Calculated properties

Task: estimate the G₀W₀@r2SCAN result for Pb5BiTe6 (space group P-3m1) (start: r²SCAN).
Answer: G0W0 quasiparticle lifetime of electrons 2 eV above the Fermi level 7.5 fs, G₀W₀ IMFP for 2 eV electrons 8.2 nm, G0W0 hole lifetime at 2 eV 21.6 fs, hot-hole inelastic mean free path λh at 2 eV from one-shot GW 14.0 nm and G₀W₀ IMFP for 5 eV electrons 2.2 nm

Q: What does r²SCAN give for TiPdZn (space group P-3m1)?
A: The bulk modulus B is 148 GPa.

Task: estimate the HSE06 result for stannite-type Cu2CdSnTe4.
Answer: computed energy gap 0.7 eV

Task: estimate the r²SCAN result for Mg2ZnGa (space group P4/mmm).
Answer: resistivity–mean free path product along the worst axis 8.64 ×10⁻¹⁶ Ω m²

Task: estimate the PBEsol result for Ti5B4S3 (space group P-6m2).
Answer: formation energy from the elements -1.4 eV atom⁻¹

Q: What does r2SCAN with HSE06 band edges give for a Mg-for-Sc substitution (Mg(Sc)) in Ba2Sc2(B2O5)(BO3)2 (space group C2/c) (site at 0 0 0, multiplicity 4, Wyckoff letter a) (remark: further charges may be stable)?
A: The zero-phonon line energy E_ZPL for capture of an electron by the defect with charge 0 is 3.97 eV, the structural relaxation energy after a defect of charge 0 captures an electron is 1.33 eV, the average phonon energy for electron capture in charge state 0 is 91 meV, the classical barrier height Eb for radiationless electron capture at defect charge 0 is 1.32 eV, the free-to-bound emission peak (radiative electron capture, initial q = 0) is 2.65 eV and the emission bandwidth at 300 K for electron capture by a center of charge 0 is 0.84 eV.

Task: estimate the r²SCAN result for V5RhGe2 (space group P-4m2).
Answer: CIE L* 83, color coordinate a* 0.00, CIELAB b* 3 and CIELAB chroma C* 3

Q: What does r2SCAN+rVV10 give for C38H20N4O2 (space group P-1)?
A: The E_hull is 250 meV atom⁻¹, the cohesive energy is 5.66 eV atom⁻¹ and the calculated density is 1.51 g/cm3.

Q: What does DD-r2SCANH with spin-orbit coupling give for chalcopyrite cadmium germanium phosphide (space group I-42d) (r2SCAN-optimized structure)?
A: The computed minimum direct band gap is 1.70 eV.
When it is measured, the band gap is 1.72 eV.

Q: What does r²SCAN give for Cu2ZnSiSe2S2 (space group P1) (temperature: 300)?
A: The c-axis lattice thermal conductivity at 300 K from the Boltzmann transport equation with r2SCAN is 5.02 W/m-K.

Task: estimate the r²SCAN result for Mg4SnSi (space group P4/mmm).
Answer: number of 5s electrons per tin atom in filled states 1.7, Sn 5s-band center vs. VBM (occupied states) -7.76 eV, number of 5p electrons per tin atom in filled states 4.7, Sn 5p-band center vs. VBM (occupied states) -2.30 eV, number of 3p electrons per silicon atom in filled states 4.6 and Si 3p-band center vs. VBM (occupied states) -2.47 eV

Q: What does r²SCAN give for PdPtCuSn (space group F-43m)?
A: The interband contribution to ε2 at 3 eV is 4.7 and the interband contribution to ε2 at 5 eV is 6.0.

Task: estimate the r2SCAN+U result for Co5O8 (space group C2).
Answer: E_hull 98 meV atom⁻¹ and calculated density 5.46 g/cm3

Task: estimate the r²SCAN result for Lu3Ir2Hg (space group P4/mmm).
Answer: number of 5d electrons per lutetium atom in filled states 2.3, barycentre of the filled part of the Lu 5d band referenced to the Fermi energy -2.98 eV, number of 4f electrons per lutetium atom in filled states 14, barycentre of the filled part of the Lu 4f band referenced to the Fermi energy -4.86 eV, number of 5d electrons per iridium atom in filled states 8.0 and barycentre of the filled part of the Ir 5d band referenced to the Fermi energy -2.92 eV

Task: estimate the optB88-vdW result for a neutral Ru-on-vanadium antisite defect (Ru(V)) in VRu4Si3 (space group P4/mmm) (32-site supercell).
Answer: average DOS within approximately ±0.4 eV of the Fermi level 0.618 states/eV per atom, near-EF spin polarization 38.70 %, total spin magnetic moment of the cell 2.428 μB and maximum local spin moment 1.049 μB

Q: What does HSE06+D3(BJ) give for Sb2SSe2 (space group C2/m)?
A: The volume per atom is 25 Å3/atom.

Task: estimate the r²SCAN result for YHf2Zn9 (space group R-3m).
Answer: volume per atom 16 Å3/atom

Q: What does HSE06 give for Cd3ZnTe4 (space group I-42m)?
A: The computed minimum direct band gap is 1.71 eV, the computed Eg^SOC is 1.41 eV and the computed min. direct gap (incl. SOC) is 1.41 eV.

Q: What does PET-OMAD-S (machine-learned potential) give for Ca5Au2 (space group C2/c)?
A: The volume per atom is 30 Å3/atom.
When Ca5Au2 (C2/c) is measured, the volume is 31.50 Å³/atom (diffraction).

Task: estimate the mBJ result for ZrTi2Pt3Si3 (space group P3m1).
Answer: hole effective mass (harmonic mean over directions) 0.707 m0

Task: estimate the r2SCAN+U result for InVO3 (space group P6_3mc) (remark: the magnetic order is undecided).
Answer: net magnetic moment μ 0.4 Bohr magnetons per atom

Q: What does r²SCAN give for Rb3K2LiSb2 (space group R-3m)?
A: The calculated density is 3.054 g/cm3, the mean nearest-neighbor separation is 3.294 Å, the cell length a is 6.122 Å, the unit cell dimension c is 29.40 Å and the average of the 2 shortest interatomic distances from the Li site is 2.634 Å.

Q: What does HSE06 give for Ag4Au4Se3S (space group Cm)?
A: The volume per atom is 27 Å3/atom.

Task: estimate the r²SCAN result for Pd9PtAu2 (space group P4/mmm).
Answer: magnetic polarization J 0.18 T and spin polarization P at the Fermi energy -48 %